Calculated properties

We ran HISS on Mo5Ni2 in C2/m, no. 12 and found that its calculated band gap is 0.00 eV.
When amorphous Hf64Lu30Ti6 oxide is calculated with r2SCAN+rVV10 (remark: a learned potential made the glass), the density is 9.104 g/cc, the modulus of elasticity in tension is 139 GPa, the mean number of nearest neighbours around a cation is 6.29, the avg. bond length is 2.136 Å and the ΔE_form is -3.72 eV per atom.
As measured, Co2SiO4 (Pnma) has a volume of 10.62 Å³/atom (diffraction). When Co2SiO4 in I-42d is calculated with HSE06, the V/N is 11.5 Å³/atom.
When Hf3Ge2(110) deposited on CsBr(110) is calculated with r2SCAN+rVV10 with HSE06 band edges (remark: this method failed a lab check: a barrier's change between two metals on one substrate), the n-SBH is 1.15 eV and the p-SBH is 4.41 eV.
We ran HSE06 on gallium substituting for tantalum (GaTa) in a-Ta2O5 (remark: this method failed its lab check; a learned potential made the glass) and found that its SD of the (0/-1) level above E_V over sites is 0.27 eV, its SD of the (-1/-2) level above E_V over sites is 0.20 eV and its SD of the (0/-2) level above E_V over sites is 0.19 eV.
We ran r2SCAN+rVV10 on BaSr3Pd in Cmc2_1, no. 36 and found that its area-normalized exfoliation energy is 47.5 meV/Å^2, its energy per atom required to isolate a layer from the bulk is 295 meV/atom, its work function W of the 2D sheet is 2.47 eV, its layer thickness d (between outermost atomic centres) is 5.17 Å and its bulk interlayer spacing is 7.59 Å.
When the MoSSe monolayer (S side down)/Nb2CS2 interface is calculated with r2SCAN+rVV10, the work of adhesion W_adh for rigid separation is 0.364 J/m², the interlayer distance is 3.083 Å, the WF of the contact is 5.783 eV and the ΔE_vac on adding the sheet is -0.933 eV.
Experimentally, Y3Fe5O12 (Ia-3d) has a density of 5.17 g/cm³ (ceramic, X-ray density, X-ray diffraction). We ran r2SCAN+U on Y3Fe5O12 in Ia-3d and found that its distance to the convex hull is 0.0 meV/atom and its density is 5.15 g/cc.
We ran PBEsol+DMFT on PtMn in P4/mmm (+2% biaxial strain in the (100) plane) and found that its largest local d moment surviving at long times in the paramagnet is 3.821 Bohr magnetons and its max. d-shell μ_inst is 3.942 Bohr magnetons.
We ran r2SCAN on SrZrV2O8 in P-3m1, no. 164 and found that its V/N is 15.7 Å³/atom.
When ZnRu2Te5 in Imm2, no. 44 is calculated with r2SCAN+rVV10, the K_0 is 88 GPa.
We ran r2SCAN on K2SrBe2F8 in R-3m, no. 166 and found that its distance to the convex hull is 0.0 meV/atom, its cohesion energy is 5.00 eV per atom and its density is 3.28 g/cc.
When conduction electrons in TiRuRhAl in F-43m, no. 216 is calculated with r2SCAN + SOC (remark: The undoped crystal's own electrons and holes change the coefficient by 10 μV/K or more up to 10¹⁹ per cm³ at 300 K, up to 10²⁰ at 600 K and up to 10²¹ at 900 K, and the second set's often at heavier doping and lower temperature too. Those values hang on the gap, and on giving electrons and holes the same relaxation time. HSE06 gives these bands a gap of 0.45 eV), the S (300 K, doping 1e+18 cm⁻³) is -59 μV K⁻¹, the S (300 K, doping 1e+19 cm⁻³) is -156 μV K⁻¹, the S (300 K, doping 1e+20 cm⁻³) is -216 μV K⁻¹ and the S (300 K, doping 1e+21 cm⁻³) is -55 μV K⁻¹.
We ran r2SCAN on Y4In5Ga2 in P2/m, no. 10 and found that its position of the reflectivity dip is 500 nm and its minimum reflectance of the dip is 52 %.
We ran r2SCAN+rVV10 on SrGa2Te4 in Cccm, no. 66 (at 300 K) and found that its cubic anharmonicity of the forces at classical thermal amplitudes as a percentage of the harmonic term is 19, its percent 4-phonon contribution to τ⁻¹ of heat-carrying phonons is 8 and its 100 × κ_C/(κ_P + κ_C) is 4.
When Al substituting for Mg in BaMg2Sb2 in I4/mmm (1 in 18) is calculated with r2SCAN, the unit-cell parameter a is 4.567 Å, the c is 14.77 Å, the avg. dopant–NN distance (8 neighbors) is 3.003 Å and the lattice volume change on a per-atom basis is -0.645 %.
Experiment gives CuCrO2 (delafossite 3R, R-3m) a formation enthalpy of -670.8 kJ/mol (powder, 298 K, third-law analysis of literature emf data with measured heat capacity). When CuCrO2 in P63/mmc is calculated with r2SCAN, the heat of formation is -1.76 eV per atom.
We ran r2SCAN on TiV2ReHg2 in P4/nmm, no. 129 and found that its calculated band gap is 0.00 eV.
When amorphous Hf53Y47 oxynitride with 22% N is calculated with r2SCAN+rVV10 (remark: a learned potential made the glass), the electronic contribution to the dielectric constant is 4.76 and the static permittivity ε_s is 21.5.
When Sr16V12O39 in P1 is calculated with r2SCAN, the shear modulus G is 88 GPa and the modulus of elasticity in tension is 221 GPa.
We ran r2SCAN on ordered MgS0.8Te0.2 in I-4m2, no. 119 (+2.25% biaxial strain in the (001) plane, other dimensions held) and found that its lowest optical phonon frequency at Γ (imaginary shown as negative) is 58.33 cm-1.
We ran r2SCAN on Np3ZrP4 in Cmmm, no. 65 and found that its Np 6d partial density of states at the Fermi level per eV per Np atom is 0.30, its Np 5f partial density of states at the Fermi level per eV per Np atom is 0.59, its Zr 4d partial density of states at the Fermi level per eV per Zr atom is 0.78 and its P 3p partial density of states at the Fermi level per eV per P atom is 0.13.
Experimentally, the interface of GaAs with In0.5Ga0.5P has a conduction band offset of 0.12 eV (In0.5Ga0.5P's edge is the higher). Experimentally, the interface of In0.5Ga0.5P with GaAs has a valence band offset of 0.24 eV (in size, capacitance profiling). We ran r2SCAN+rVV10 on the GaAs(100)/InGaP2(001) [zincblende (100)] heterojunction, lattice match 4 (remark: not checked against measurements) and found that its valence band offset of GaAs with respect to InGaP2 is 0.30 eV and its conduction band offset of GaAs with respect to InGaP2 is -0.15 eV.
We ran HSE06 on Li2YReN4 in C2 and found that its calculated band gap is 3.36 eV.
We ran r2SCAN+rVV10 on Ba4As2S in Fd-3m, no. 227 and found that its EFG tensor eigenvalue V_zz for Ba is -9.27 ×10²¹ V/m², its electric field gradient asymmetry η at the barium nucleus is 0.00, its Ba quadrupolar coupling magnitude is 52.9 MHz, its position of the highest-frequency peak in the barium NQR spectrum is 26.5 MHz, its EFG tensor eigenvalue V_zz for As is -6.00 ×10²¹ V/m² and its electric field gradient asymmetry η at the arsenic nucleus is 0.00.
We ran r2SCAN on chalcopyrite magnesium germanium arsenide and found that its compressive thermal stress along a per unit temperature rise in a fixed cell at 300 K is 1.1 MPa/K, its temperature derivative of thermal pressure in the b direction at 300 K is 1.1 MPa/K and its temperature derivative of thermal pressure in the c direction at 300 K is 0.83 MPa/K.
When NaC2O3N2H3 (P21/m) is measured, the volume is 10.03 Å³/atom (150 K, diffraction). When NaC2O3N2H3 in P21/m is calculated with r2SCAN, the V/N is 10.0 Å³/atom.
When Ca3Ni7B2 in R-3m is calculated with r2SCAN, the rms displacement of Ca along c at 298 K is 0.085 Å, the u_rms of Ca perpendicular to c at 298 K is 0.090 Å, the rms displacement of Ni along c at 298 K is 0.074 Å, the u_rms of Ni perpendicular to c at 298 K is 0.074 Å, the rms displacement of B along c at 298 K is 0.078 Å and the u_rms of B perpendicular to c at 298 K is 0.080 Å.
When a zinc-on-magnesium antisite (ZnMg) in Mg2ZnP2 in P3m1, no. 156 (site 1a at 0 0 0, in the growth that favours it most) is calculated with r2SCAN with HSE06 band edges, the formation energy E_f of the defect with charge 0 for a Fermi level at the top of the valence band is -0.01 eV.
When a native rhodium interstitial (Rh_i) in rhodium trifluoride (RhF3) in R-3c, no. 167 is calculated with r2SCAN with HSE06 band edges, the unpaired-electron count n_unp at a net charge of +3 is 0.00, the unpaired-electron count n_unp at a net charge of +2 is 1, the unpaired-electron count n_unp at a net charge of +1 is 4 and the unpaired-electron count n_unp at a net charge of 0 is 5.
We ran HSE06 on NiCo3O8 in C2/m, no. 12 and found that its calculated smallest direct gap is 2.56 eV.
When Ba2ZnBi5 in I4mm is calculated with r2SCAN+rVV10, the V/N is 34.1 Å³/atom.